Computed values

When monoclinic SrTaF₇ (space group P2₁/m, no. 11) is calculated with r2SCAN, the Fröhlich binding energy for holes is 510 meV and the Fröhlich binding energy for electrons is 783 meV.
We ran r2SCAN+rVV10 on triclinic C₇H₉Cl₃GaN (space group P1̄, no. 2) and found that its n(Ga 4p) per atom summed over filled states is 0.9, its occupied Ga 4p band center relative to the valence band maximum is -2.81 eV, its n(C 2p) per atom summed over filled states is 2.9, its occupied C 2p band center relative to the valence band maximum is -4.14 eV, its n(Cl 3p) per atom summed over filled states is 5.4 and its occupied Cl 3p band center relative to the valence band maximum is -1.49 eV.
When tetragonal YMgRh₂ (space group P4/mmm, no. 123) is calculated with r2SCAN, the ρλ product along the least favorable axis is 15.9 ×10⁻¹⁶ Ω m².
We ran r2SCAN+rVV10 on tetragonal K₈CaTe₆ (space group I4̄2m, no. 121) and found that its ε′(633 nm) is 3.3 and its ε″(633 nm) is 0.08.
Experimentally, unstrained Mg2SiO4 (Fd-3m) has a highest zone-centre phonon of 834 cm⁻¹ (Raman). We ran PBEsol on trigonal dimagnesium silicate (space group P3̄m1, no. 164) (uniaxial strain ε = +1.2% along [112̄0]) (remark: without LO-TO splitting) and found that its highest phonon wavenumber at q = 0 (without LO–TO splitting) is 955 cm^-1.
We ran HSE06+BSE on rhombohedral calcium hexafluoroplumbate(IV) (space group R3̄, no. 148) and found that its binding energy Eb of the lowest-energy direct exciton is 1.621 eV, its excitation energy of the lowest-lying bright excitonic state is 3.156 eV and its refractive index at 589 nm including excitonic effects is 1.786.
When the P6₃/mmc Ta₂GaC(0001)/Fm3̄m ScSb(100) interface is calculated with r2SCAN+rVV10, the work per unit area to separate the interface into two free surfaces is 2.85 J/m^2, the shortest distance across the interface is 2.76 angstrom and the work function difference (Ta₂GaC minus ScSb) is 0.840 eV.
When orthorhombic TlFeMo₂O₈ (space group Pnma, no. 62) is calculated with r2SCAN+U, the principal EFG component Vzz at the Tl site is -5.59 ×10²¹ V/m², the thallium electric field gradient (EFG) asymmetry parameter is 0.12, the principal EFG component Vzz at the Fe site is -1.13 ×10²¹ V/m² and the iron electric field gradient (EFG) asymmetry parameter is 0.63.
When Ta3Mo (space group P21/m) is calculated with r2SCAN, the unscreened intraband plasma energy is 5.66 eV, the minimum unscreened plasma energy over polarizations is 5.34 eV, the lowest plasmon excitation energy is 22.97 eV, the −ε1/ε2 at 633 nm is 0.02, the solar-weighted absorptance of an optically thick sample is 35 % and the VLT (10 nm film) is 23 %.
When the point defect Li_Hg in orthorhombic HgCd₂SeS₂ (space group Cmc2₁, no. 36) is calculated with r2SCAN+rVV10 with HSE06 band edges (remark: further charges may be stable), the acceptor ionization energy (0/-) is 0.10 eV and the (0/-) charge transition level below the CBM is 1.29 eV.
We ran r2SCAN on Mg3BN3 (space group P63/mmc) and found that its lowest Γ-point phonon frequency excluding acoustic modes (imaginary reported as negative) is 52.69 cm^-1, its mean clamped-ion dielectric constant is 3.836 and its orientationally averaged refractive index in the long-wavelength limit is 1.958.
We ran r2SCAN on monoclinic LaY₃O₆ (space group C2, no. 5) and found that its O a-axis RMS displacement at 298 K is 0.079 angstrom, its √⟨u_b²⟩ of O at 298 K is 0.079 angstrom and its u_rms of O along c at 298 K is 0.079 angstrom.
When Sc6Ni5Ru (space group Cmmm) is calculated with r2SCAN, the dip position in the reflection spectrum is 550 nm and the dip reflectivity R_dip is 33 %.
We ran r2SCAN on Y6GeC2S3 (space group C2/m) and found that its shear modulus is 65.9 GPa, its Young's modulus (Y) is 160 GPa, its negative ratio of transverse to axial strain is 0.22, its ρ is 4.88 g/cc, its modulus of hydrostatic compression is 93.9 GPa and its elastic anisotropy (universal index) is 0.23.
We ran r2SCAN+rVV10 on orthorhombic USe₂Cl (space group Cmcm, no. 63) and found that its EF-referenced center of mass of the occupied Cl 3p partial DOS is -4.06 eV.
We ran r2SCAN+rVV10 on trigonal Cu₂PdTe₆ (space group P3̄1m, no. 162) and found that its B0 is 72 GPa.
When the (011) surface plane of orthorhombic Fe₃Ni₂ (space group Immm, no. 71) (outermost layer a half-occupied layer of Fe, subsurface Fe and Ni) is calculated with r2SCAN, the WF is 4.2 eV.
We ran r2SCAN on tetragonal CuPS₃ (space group P4₂/mnm, no. 136) (T/K = 300) and found that its intragranular κ_lat along the a axis (grain size 100 nm) is 1.7 W/m-K, its κL along b in a single 100 nm grain is 1.7 W/m-K and its intragranular κ_lat along the c axis (grain size 100 nm) is 1.9 W/m-K.
We ran LDA on rhombohedral elemental fluorine (space group R3̄m, no. 166) and found that its lowest Γ-point phonon frequency excluding acoustic modes (imaginary reported as negative) is 46.79 cm^-1.
We ran r2SCAN on cubic PtGaGe (space group F4̄3m, no. 216) and found that its B0 is 133 GPa.
When triclinic Li₄Ni₅O₁₀ (space group P1̄, no. 2) is calculated with r2SCAN, the ρ is 4.83 g/cc, the signed distance to the hull of all other phases (positive above) is 14 meV per atom and the cohesive energy (E_coh) is 4.52 eV per atom.
We ran HSE06 on the (110) surface plane of tetragonal ScIn(AsO₄)₂ (space group I4̄m2, no. 119) (outermost layer 2 O, subsurface InAs, from the bulk band edges) and found that its CBM depth below vacuum is 4.5 eV.
We ran MN12-L on orthorhombic Al₃P₂As (space group C222, no. 21) and found that its electron band mass is 0.32 m_0.
When KYF4 (space group P4/mmm) is calculated with r2SCAN (remark: without LO-TO splitting), the highest phonon wavenumber at q = 0 (without LO–TO splitting) is 417 cm^-1.